Computed values

r2SCAN+U run on SFMO (Sr2FeMoO6) (space group #12) finished: energy above hull (E_hull) = 6 meV/atom, Fermi-level density of states = 0.10 per eV per atom, γ_band = 2.5 mJ/(mol K²), mass per unit volume = 5.71 g/cm^3; vs experimental value: Sr2FeMoO6 (I4/mmm): Sommerfeld coefficient 11.5 mJ/(mol K²) (roughly, from 0.45 to 3 K, from the heat capacity, on a polycrystal); Sr2FeMoO6 (double perovskite, P4/mmm): density 5714 kg/m³
r²SCAN run on Sc3Zn3Al (space group Imm2) finished: energy above hull (E_hull) = 50 meV/atom, cohesive energy per atom = 3.26 eV per atom, Fermi-level density of states = 0.61 per eV per atom, γ_band = 10.08 mJ/(mol K²), mass per unit volume = 4.58 g/cm^3
r²SCAN run on Cu3Te2S2 (space group #12) finished: energy above hull (E_hull) = 62 meV/atom, cohesive energy per atom = 3.29 eV per atom, Fermi-level density of states = 0.50 per eV per atom, γ_band = 8.26 mJ/(mol K²), mass per unit volume = 5.91 g/cm^3, energy of formation including the spin-orbit interaction = -0.131 eV per atom
r²SCAN run on Fe2CoNi5 (space group Pbam) finished: energy above hull (E_hull) = 10 meV/atom, cohesive energy per atom = 4.78 eV per atom, Fermi-level density of states = 0.39 per eV per atom, γ_band = 7.36 mJ/(mol K²), mass per unit volume = 8.87 g/cm^3
r²SCAN run on rhombohedral aluminum carbide (Al4C3) (space group #166) finished: 300 K volume = 11.59 A^3/atom, ρ(300 K) = 2.95 g/cm^3, bulk modulus without zero-point or thermal effects = 171 GPa, volumetric elastic modulus at 0 K = 166 GPa, volumetric elastic modulus at 300 K = 165 GPa, isobaric heat capacity at 300 K = 116.2 J/(mol K); vs experimental value: volume 11.42 Å³/atom (diffraction), density 2.99 g/cm³ (hexagonal), bulk modulus 233 GPa, heat capacity 27.91 cal/(mol K) (298 K)
PET-OMAD-S (machine-learned potential) run on TiNiCuAl (space group #216) finished: min. optical phonon freq. at Γ (imag. as negative) = 123.4 cm^-1, α_V/3 (300 K) = 12.98 ×10⁻⁶ K⁻¹, Grüneisen constant γ at 300 K = 1.950, isobaric heat capacity C_p at T = 300 K = 93.68 J/(mol K), S(298.15 K) = 120.32 J/(mol K)
r²SCAN run on D022 titanium trialuminide (TiAl3) finished: isobaric heat capacity at 300 K = 89.6 J/(mol K), specific heat c at T = 300 K = 0.694 J/(g K), electronic heat capacity = 1.2 J/(mol K); vs experimental value: heat capacity 98.38 J/(mol K) (298 K)
r2SCAN+rVV10 run on SrCaPdZn (space group #160) finished: energy above hull (E_hull) = 32 meV/atom, cohesive energy per atom = 3.01 eV per atom, Fermi-level density of states = 0.53 per eV per atom, γ_band = 5.00 mJ/(mol K²), mass per unit volume = 4.08 g/cm^3
r²SCAN run on Mn4GeS8 (space group #166) finished: energy above hull (E_hull) = 79 meV/atom, cohesive energy per atom = 3.83 eV per atom, Fermi-level density of states = 0.39 per eV per atom, γ_band = 12.0 mJ/(mol K²), mass per unit volume = 3.67 g/cm^3
r²SCAN run on C11b FeAl2 finished: energy above hull (E_hull) = 0.0 meV/atom, cohesive energy per atom = 4.21 eV per atom, Fermi-level density of states = 0.007 per eV per atom, γ_band = 0.051 mJ/(mol K²), mass per unit volume = 4.81 g/cm^3
r²SCAN run on Heusler Fe2VSn finished: isobaric heat capacity at 300 K = 96.4 J/(mol K), specific heat c at T = 300 K = 0.342 J/(g K), electronic heat capacity = 1.6 J/(mol K)
PBEsol, quasi-harmonic to first order, at constant pressure, with the electrons' part, if any run on coesite (silica) (SiO2) finished: isobaric heat capacity C_p at 300 K (PBEsol) = 45.3 J/(mol K); vs experimental value: heat capacity 43.51 J/(mol K) (coesite, 298 K)
PBEsol+DMFT run on Hf3V2Se9Te (space group #156) finished: electronic heat capacity coefficient = 66.06 mJ/(mol K²)
PBEsol+DMFT run on TiAlO3 (space group #148), +1% equibiaxial strain in (0001) finished: electronic heat capacity coefficient = 26.055 mJ/(mol K²)
a learned potential, harmonic, at constant volume, without any electrons' part, on a structure that the potential relaxed and DFT didn't run on Sc3Se3S (space group #8) finished: lattice specific heat C_v at 298 K (harmonic phonons, ML potential) = 161.7 J/(mol K)
r²SCAN run on Ni3Sb2Se2 (space group #12) finished: energy above hull (E_hull) = 53 meV/atom, cohesive energy per atom = 3.70 eV per atom, Fermi-level density of states = 0.32 per eV per atom, γ_band = 5.32 mJ/(mol K²), mass per unit volume = 7.47 g/cm^3, energy of formation including the spin-orbit interaction = -0.252 eV per atom